Simulation summary

tetragonal Sc5Ru4Cu (space group P4/mmm) by r²SCAN → energy above the convex hull 14 meV per atom, cohesive energy of the solid 5.47 eV atom⁻¹, D(EF) 0.52 per eV per atom, bare electronic specific heat coefficient γ 12.2 mJ/(mol K²), crystal density 7.00 g/cm^3
rhombohedral Ca4Pt2AgAu (space group R-3m) by r²SCAN → energy above the convex hull 37 meV per atom, cohesive energy of the solid 4.02 eV atom⁻¹, D(EF) 0.50 per eV per atom, bare electronic specific heat coefficient γ 9.36 mJ/(mol K²), crystal density 7.97 g/cm^3, formation enthalpy with spin-orbit coupling -0.737 eV atom⁻¹
orthorhombic Ca2Ni2Ga (space group Immm) by r²SCAN → energy above the convex hull 1 meV per atom, cohesive energy of the solid 3.59 eV atom⁻¹, D(EF) 0.46 per eV per atom, bare electronic specific heat coefficient γ 5.45 mJ/(mol K²), crystal density 4.60 g/cm^3
cubic ZrCoRuIn (space group F-43m) by r²SCAN → energy above the convex hull 66 meV per atom, cohesive energy of the solid 5.13 eV atom⁻¹, D(EF) 0.12 per eV per atom, bare electronic specific heat coefficient γ 1.12 mJ/(mol K²), crystal density 9.39 g/cm^3
orthorhombic Sc6Ni2In (space group Immm) by r²SCAN → energy above the convex hull 3 meV per atom, cohesive energy of the solid 4.38 eV atom⁻¹, D(EF) 0.94 per eV per atom, bare electronic specific heat coefficient γ 19.89 mJ/(mol K²), crystal density 4.52 g/cm^3
hexagonal Sr6RhBi2 (space group P-62m) by r²SCAN+rVV10 → energy above the convex hull 56 meV per atom, cohesive energy of the solid 3.17 eV atom⁻¹, D(EF) 0.48 per eV per atom, bare electronic specific heat coefficient γ 10.17 mJ/(mol K²), crystal density 5.40 g/cm^3
orthorhombic Ba2Zn5Sn (space group Cmcm) by r²SCAN → energy above the convex hull 114 meV per atom, cohesive energy of the solid 2.13 eV atom⁻¹, D(EF) 0.59 per eV per atom, bare electronic specific heat coefficient γ 11.12 mJ/(mol K²), crystal density 6.00 g/cm^3, formation enthalpy with spin-orbit coupling -0.296 eV atom⁻¹
La7SbBr12 (space group R-3) by r²SCAN+rVV10 → energy above the convex hull 70 meV per atom, cohesive energy of the solid 4.47 eV atom⁻¹, D(EF) 0.37 per eV per atom, bare electronic specific heat coefficient γ 17.4 mJ/(mol K²), crystal density 4.84 g/cm^3, formation enthalpy with spin-orbit coupling -1.959 eV atom⁻¹
CaTiBi3 (space group Pbcm) by r²SCAN+rVV10 → energy above the convex hull 40 meV per atom, cohesive energy of the solid 3.43 eV atom⁻¹, D(EF) 0.46 per eV per atom, bare electronic specific heat coefficient γ 5.45 mJ/(mol K²), crystal density 8.45 g/cm^3, formation enthalpy with spin-orbit coupling -0.463 eV atom⁻¹
monoclinic Sr2ScHfO6 (space group C2/m) by r²SCAN → energy above the convex hull 84 meV per atom, cohesive energy of the solid 6.44 eV atom⁻¹, D(EF) 0.64 per eV per atom, bare electronic specific heat coefficient γ 15.1 mJ/(mol K²), crystal density 5.99 g/cm^3, formation enthalpy with spin-orbit coupling -3.332 eV atom⁻¹
cubic NbMo (space group Pm-3m) by r²SCAN → energy above the convex hull 0.0 meV per atom, cohesive energy of the solid 6.16 eV atom⁻¹, D(EF) 0.55 per eV per atom, bare electronic specific heat coefficient γ 2.58 mJ/(mol K²), crystal density 9.40 g/cm^3; vs experimental value: Nb0.5Mo0.5 (alloy, bcc, Im-3m): Sommerfeld coefficient 2.01 mJ/(mol K²)
monoclinic La6CSe3S2 (space group C2/m) by r²SCAN+rVV10 → energy above the convex hull 0.0 meV per atom, cohesive energy of the solid 5.97 eV atom⁻¹, D(EF) 0.40 per eV per atom, bare electronic specific heat coefficient γ 11.4 mJ/(mol K²), crystal density 6.09 g/cm^3
hexagonal ThHg2 (space group P6_3/mmc) by r²SCAN → energy above the convex hull 0.0 meV per atom, cohesive energy of the solid 2.65 eV atom⁻¹, D(EF) 0.26 per eV per atom, bare electronic specific heat coefficient γ 1.83 mJ/(mol K²), crystal density 13.55 g/cm^3, formation enthalpy with spin-orbit coupling -0.450 eV atom⁻¹
orthorhombic SrPd2Ag2Al (space group Cmmm) by r²SCAN → energy above the convex hull 84 meV per atom, cohesive energy of the solid 3.70 eV atom⁻¹, D(EF) 0.41 per eV per atom, bare electronic specific heat coefficient γ 5.76 mJ/(mol K²), crystal density 7.73 g/cm^3
hexagonal Hf3Ti2In3 (space group P6_3/mcm) by r²SCAN → energy above the convex hull 0.0 meV per atom, cohesive energy of the solid 4.70 eV atom⁻¹, D(EF) 0.64 per eV per atom, bare electronic specific heat coefficient γ 12.00 mJ/(mol K²), crystal density 9.75 g/cm^3, formation enthalpy with spin-orbit coupling -0.245 eV atom⁻¹
Li3MnPu2Se6 (space group C2/m) by r²SCAN → energy above the convex hull 8 meV per atom, cohesive energy of the solid 3.97 eV atom⁻¹, D(EF) 0.51 per eV per atom, bare electronic specific heat coefficient γ 14.4 mJ/(mol K²), crystal density 6.33 g/cm^3, formation enthalpy with spin-orbit coupling -1.507 eV atom⁻¹
cubic MnNiRhGa (space group F-43m) by r²SCAN → energy above the convex hull 14 meV per atom, cohesive energy of the solid 4.57 eV atom⁻¹, D(EF) 0.27 per eV per atom, bare electronic specific heat coefficient γ 2.52 mJ/(mol K²), crystal density 9.15 g/cm^3
tetragonal Fr8Au5S (space group I-4) by r²SCAN → energy above the convex hull 17 meV per atom, D(EF) 0.64 per eV per atom, bare electronic specific heat coefficient γ 21.0 mJ/(mol K²), crystal density 7.23 g/cm^3, formation enthalpy with spin-orbit coupling -0.425 eV atom⁻¹
tetragonal La2TiPt4Sn3 (space group P-4m2) by r²SCAN → energy above the convex hull 82 meV per atom, cohesive energy of the solid 5.48 eV atom⁻¹, D(EF) 0.60 per eV per atom, bare electronic specific heat coefficient γ 14.2 mJ/(mol K²), crystal density 10.93 g/cm^3, formation enthalpy with spin-orbit coupling -0.959 eV atom⁻¹
Rb2YPaSe4 (space group P2/m) by r²SCAN+rVV10 → energy above the convex hull 30 meV per atom, cohesive energy of the solid 4.74 eV atom⁻¹, D(EF) 0.43 per eV per atom, bare electronic specific heat coefficient γ 8.16 mJ/(mol K²), crystal density 5.47 g/cm^3, formation enthalpy with spin-orbit coupling -1.771 eV atom⁻¹
TiTaW3 (space group Cm) by r²SCAN → energy above the convex hull 36 meV per atom, cohesive energy of the solid 7.37 eV atom⁻¹, D(EF) 0.76 per eV per atom, bare electronic specific heat coefficient γ 8.95 mJ/(mol K²), crystal density 15.91 g/cm^3, formation enthalpy with spin-orbit coupling -0.049 eV atom⁻¹
orthorhombic VCoRhIr (space group Pmmm) by r²SCAN → energy above the convex hull 44 meV per atom, cohesive energy of the solid 5.83 eV atom⁻¹, D(EF) 0.66 per eV per atom, bare electronic specific heat coefficient γ 6.20 mJ/(mol K²), crystal density 13.07 g/cm^3, formation enthalpy with spin-orbit coupling -0.342 eV atom⁻¹
hexagonal FeB4 (space group P6_3/mmc) by r²SCAN → energy above the convex hull 52 meV per atom, cohesive energy of the solid 5.94 eV atom⁻¹, D(EF) 0.27 per eV per atom, bare electronic specific heat coefficient γ 3.20 mJ/(mol K²), crystal density 4.60 g/cm^3; vs experimental value: FeB4 (Pnnm): Sommerfeld coefficient 10.2 mJ/(mol K²) (from the specific heat)
orthorhombic YCo2In5 (space group Immm) by r²SCAN → energy above the convex hull 197 meV per atom, cohesive energy of the solid 3.27 eV atom⁻¹, D(EF) 0.47 per eV per atom, bare electronic specific heat coefficient γ 8.96 mJ/(mol K²), crystal density 7.71 g/cm^3
orthorhombic Ti3TaC4 (space group Cmmm) by r²SCAN → energy above the convex hull 3 meV per atom, cohesive energy of the solid 7.52 eV atom⁻¹, D(EF) 0.21 per eV per atom, bare electronic specific heat coefficient γ 4.00 mJ/(mol K²), crystal density 7.44 g/cm^3, formation enthalpy with spin-orbit coupling -0.961 eV atom⁻¹
monoclinic Ag5Ga (space group C2/m) by r²SCAN → energy above the convex hull 15 meV per atom, cohesive energy of the solid 2.86 eV atom⁻¹, D(EF) 0.28 per eV per atom, bare electronic specific heat coefficient γ 4.02 mJ/(mol K²), crystal density 9.88 g/cm^3
filled β-Mn-type Mo3Rh2N by r²SCAN → energy above the convex hull 25 meV per atom, cohesive energy of the solid 5.71 eV atom⁻¹, D(EF) 0.97 per eV per atom, bare electronic specific heat coefficient γ 13.68 mJ/(mol K²), crystal density 10.79 g/cm^3
cubic LuRu (space group Pm-3m) by r²SCAN → energy above the convex hull 0.0 meV per atom, cohesive energy of the solid 5.76 eV atom⁻¹, D(EF) 0.79 per eV per atom, bare electronic specific heat coefficient γ 3.72 mJ/(mol K²), crystal density 12.61 g/cm^3
orthorhombic LaAuSi (space group Immm) by r²SCAN → energy above the convex hull 14 meV per atom, cohesive energy of the solid 4.93 eV atom⁻¹, D(EF) 0.28 per eV per atom, bare electronic specific heat coefficient γ 1.98 mJ/(mol K²), crystal density 8.63 g/cm^3, formation enthalpy with spin-orbit coupling -0.951 eV atom⁻¹
orthorhombic CaLa3Ru (space group Pmmm) by r²SCAN → energy above the convex hull 53 meV per atom, cohesive energy of the solid 4.20 eV atom⁻¹, D(EF) 1.08 per eV per atom, bare electronic specific heat coefficient γ 12.75 mJ/(mol K²), crystal density 5.01 g/cm^3
orthorhombic NbRuRhIr (space group Pmmm) by r²SCAN → energy above the convex hull 3 meV per atom, cohesive energy of the solid 6.82 eV atom⁻¹, D(EF) 0.69 per eV per atom, bare electronic specific heat coefficient γ 6.48 mJ/(mol K²), crystal density 13.93 g/cm^3, formation enthalpy with spin-orbit coupling -0.497 eV atom⁻¹
MnFeB (space group Cmcm) by r²SCAN → energy above the convex hull 47 meV per atom, cohesive energy of the solid 4.96 eV atom⁻¹, D(EF) 0.44 per eV per atom, bare electronic specific heat coefficient γ 3.12 mJ/(mol K²), crystal density 7.09 g/cm^3